crystal & space group & method & remark & bulk over shear modulus & longitudinal sound speed [km/s] & transverse sound speed [km/s] & mean sound speed [km/s] & Debye temperature [K] & minimum lattice thermal conductivity [W/(m K)] & experiment \\
\hline
Co3NiAs4 & Pm & r2SCAN & metallic, and in good metals electrons carry most of the heat & 1.98 & 5.55 & 3.05 & 3.40 & 425 & 1.1 & - \\
Sr2Al(CO3)F5 & P21/c & r2SCAN & - & 2.14 & 5.32 & 2.86 & 3.19 & 406 & 1.1 & - \\
Zr5Pt & P4/mmm & r2SCAN & metallic, and in good metals electrons carry most of the heat & 2.57 & 4.44 & 2.25 & 2.52 & 269 & 0.64 & - \\
tetragonal Hf3Mn2Pd intermetallic & P4/mmm & r2SCAN & metallic, and in good metals electrons carry most of the heat & 2.21 & 4.64 & 2.46 & 2.75 & 323 & 0.83 & - \\
tetragonal lanthanum rhodium germanide (LaRh2Ge2) & P4/nmm & r2SCAN & metallic, and in good metals electrons carry most of the heat & 2.85 & 4.85 & 2.37 & 2.66 & 299 & 0.76 & - \\
cubic TaMn4Ga intermetallic & F-43m & r2SCAN & metallic, and in good metals electrons carry most of the heat & 1.63 & 4.96 & 2.88 & 3.20 & 402 & 1.1 & - \\
tetragonal ordered Cd0.5Zn0.5SnAs2 & I-4 & r2SCAN+rVV10 & - & 2.04 & 4.24 & 2.31 & 2.58 & 257 & 0.56 & - \\
rhombohedral Ge3SSe4Y8 & R-3m & r2SCAN & metallic, and in good metals electrons carry most of the heat & 1.47 & 5.16 & 3.08 & 3.41 & 350 & 0.75 & - \\
tetragonal O6RuSbSn & P4_2nm & r2SCAN & - & 2.29 & 7.11 & 3.73 & 4.18 & 550 & 1.6 & - \\
Cu3Au3Ga & P63/m & r2SCAN & metallic, and in good metals electrons carry most of the heat & 6.01 & 3.59 & 1.33 & 1.50 & 183 & 0.58 & - \\
monoclinic Bi2Te3 (dibismuth tritelluride) & C2/m & r2SCAN+rVV10 & - & 1.83 & 2.37 & 1.33 & 1.48 & 134 & 0.26 & Bi2Te3 (R-3m): longitudinal speed of sound 2600 m/s, or 2.6 km/s (bulk reference value), transverse speed of sound 1.55 km/s (polycrystal, 300 K, resonant ultrasound), mean speed of sound 1.75 km/s (powder, 20 K, Debye average from the Debye level in nuclear inelastic scattering), Debye temperature 165 K (from elastic constants, ultrasound) \\
orthorhombic FePt2Cu intermetallic & Pmmm & r2SCAN & metallic, and in good metals electrons carry most of the heat & 2.76 & 4.59 & 2.27 & 2.55 & 317 & 0.89 & - \\